According to r²SCAN, CsYSc4Zr2N8 in P21/m has a volume of 14 Å³ per atom.
According to r²SCAN+rVV10, C21H12ClN3O in P-1 has a volume of 11 Å³ per atom.
At the r²SCAN level, Ca3La3Si4 in Amm2 shows a volume of 27 Å³ per atom.
At the r²SCAN level, LiPO3 in P21/c shows a volume of 12 Å³ per atom. Experimentally, LiPO3 (P21/c) has a volume of 11.91 Å³/atom (diffraction).